With r2SCAN with HSE06 band edges, we obtain for N on C's site in C (Fd-3m) a number of unpaired electrons in the +1 charge state of 0.00, a number of unpaired electrons in the 0 charge state of 1 and a number of unpaired electrons in the -1 charge state of 0.00. With r2SCAN with HSE06 band edges, we obtain for a Ni substitutional on Ag in AgBaFS (P4/nmm, No. 129) (in the growth regime where the defect forms most readily) (remark: further charges may be stable) an E_form (E_F at midgap) of 0.76 eV. With r2SCAN+rVV10, we obtain for MnN2S2 (P-1) a 44 component of the elastic stiffness tensor in Voigt notation of 2.3 GPa, a 55 component of the elastic stiffness tensor in Voigt notation of 4.2 GPa, a 66 component of the elastic stiffness tensor in Voigt notation of 35.0 GPa, a 14 component of the elastic stiffness tensor in Voigt notation of 1.4 GPa, a 15 component of the elastic stiffness tensor in Voigt notation of -1.3 GPa and a 16 component of the elastic stiffness tensor in Voigt notation of -0.5 GPa. With r2SCAN meta-GGA, we obtain for Sr2CuAg4Al5 (Amm2) a reflectance at 450 nm of 58 %, a reflectance at 550 nm of 60 %, a reflectance at 633 nm of 60 % and a reflectance at 650 nm of 60 %. Calculations on TaV5C3 (C2/m) with r2SCAN meta-GGA yield a formation energy from the elements of -0.48 eV per atom. Calculations on Cu2In (Fd-3m, No. 227) with r2SCAN meta-GGA yield a reflectance at 450 nm of 71 %, a reflectance at 550 nm of 69 %, a reflectance at 633 nm of 73 % and a reflectance at 650 nm of 75 %. Calculations on Ba2LuO3Br (P4/nmm) with HSE06 hybrid DFT yield a calculated min. direct gap of 4.88 eV, a calculated band-gap energy (incl. SOC) of 4.79 eV and a calculated lowest direct bandgap including spin-orbit interaction of 4.79 eV. Calculations on C4H6N2O (Fdd2, No. 43) with r2SCAN + SOC yield a SOC-induced valence-band spin splitting of 0.00 meV and a conduction-band spin splitting Δ_c of 0.00 meV. Calculations on In5Zn2Zr4 (P2/m, No. 10) with r2SCAN meta-GGA yield a distance between nearest zinc atoms of 2.56 angstrom, a nearest-neighbour bond length d(Zn–In) of 2.82 angstrom, a nearest-neighbour bond length d(Zr–Zn) of 2.87 angstrom and a distance between nearest indium atoms of 2.95 angstrom. With r2SCAN+U shifted to the HSE06 gap, we obtain for BiTiWO6 (C2) a calculated absorption onset energy minus bandgap of 0.27 eV, a direct absorption edge (α = 10 μm⁻¹) of 1.68 eV, a direct absorption coefficient at 589 nm of 3.9 per μm and an ideal solar conversion efficiency of a 0.5 micron thick PV cell without phonon-assisted absorption of 23.0 %. Calculations on C4HgN4S4Zn (I-4, No. 82) with r2SCAN meta-GGA yield an incompressibility of 9 GPa. With DFT-LDA, we obtain for PdNiSi (P4/nmm) a formation energy from the elements of -0.74 eV per atom. With r2SCAN meta-GGA, we obtain for Al12Ce3Ru4 (P6_3/mmc, No. 194) a volume per atom of 17.1 Å³ per atom. In experiments on it, the volume is 17.14 Å³/atom (diffraction). With HSE06 hybrid DFT, we obtain for YInGa2Br6 (R3) a calculated E_gap of 3.60 eV. Calculations on Y2Pd4In3 (P-3m1) with HSE12 yield a calculated E_gap of 0.00 eV. With r2SCAN meta-GGA, we obtain for Y6SiAs2Se3 (C2/m) a volume-normalised absorption cross-section of a small spherical particle in water over 400–700 nm of 12 μm²/μm³ and a volume-normalised absorption cross-section of a small spherical particle in water over 700–1350 nm of 16 μm²/μm³. With MACE-MPA-0 (machine-learned potential), we obtain for HfMoNiTi (F-43m, No. 216) a volume per atom of 15.9 Å³ per atom. Calculations on Bi5InSr8 (I-4, No. 82) with r2SCAN+rVV10 yield a PDOS(E_F) of strontium 4d orbitals per eV per atom of Sr of 0.17, a PDOS(E_F) of indium 5s orbitals per eV per atom of In of 0.004, a PDOS(E_F) of indium 5p orbitals per eV per atom of In of 1.36, a PDOS(E_F) of bismuth 6s orbitals per eV per atom of Bi of 0.003 and a PDOS(E_F) of bismuth 6p orbitals per eV per atom of Bi of 0.33. Calculations on O7P2Sb (P2_1/c, No. 14) with r2SCAN meta-GGA yield an energy above hull (E_hull) of 73 meV per atom, an atomisation energy per atom of 4.90 eV per atom, a calculated density of 3.48 g/cm³ and a formation enthalpy with spin-orbit coupling of -1.978 eV per atom. With r2SCAN+rVV10, we obtain for C28H22Cl2CuN6O2S2 (P-1) an electron density-of-states effective mass of 7.2 m0, a conduction band effective density of states N_c at 300 K of 4.9e+20 cm⁻³, an energy difference from the first conduction band to the next with the same spin of 0.91 eV, an energy of the opposite-spin conduction band minimum above the CBM of 0.99 eV, a hole effective mass m_p* of 8.0 m0 and a hole DOS mass m_dh of 4.2 m0. With r2SCAN meta-GGA, we obtain for LaRh2As2 (C2/m) a 44 component of the elastic stiffness tensor in Voigt notation of 15.0 GPa, a 55 component of the elastic stiffness tensor in Voigt notation of 64.9 GPa, a 66 component of the elastic stiffness tensor in Voigt notation of 58.1 GPa, a 15 component of the elastic stiffness tensor in Voigt notation of 28.6 GPa, a 25 component of the elastic stiffness tensor in Voigt notation of 1.1 GPa and a 35 component of the elastic stiffness tensor in Voigt notation of 7.0 GPa. With r2SCAN meta-GGA, we obtain for YPd7As2 (I4/mmm) a formation energy from the elements of -0.61 eV per atom. With HSE06 + SOC, we obtain for electrons in MgZn7O8 (P3m1) a thermopower at 600 K for a doping level of 1e+18 cm⁻³ of -416 μV K⁻¹, a thermopower at 600 K for a doping level of 1e+19 cm⁻³ of -224 μV K⁻¹ and a thermopower at 600 K for a doping level of 1e+20 cm⁻³ of -76 μV K⁻¹. With r2SCAN meta-GGA, we obtain for FeGe2Rh4(01-12) (R-3m, No. 166) (2 Rh termination above 2 Ge) a workfunction of 4.60 eV.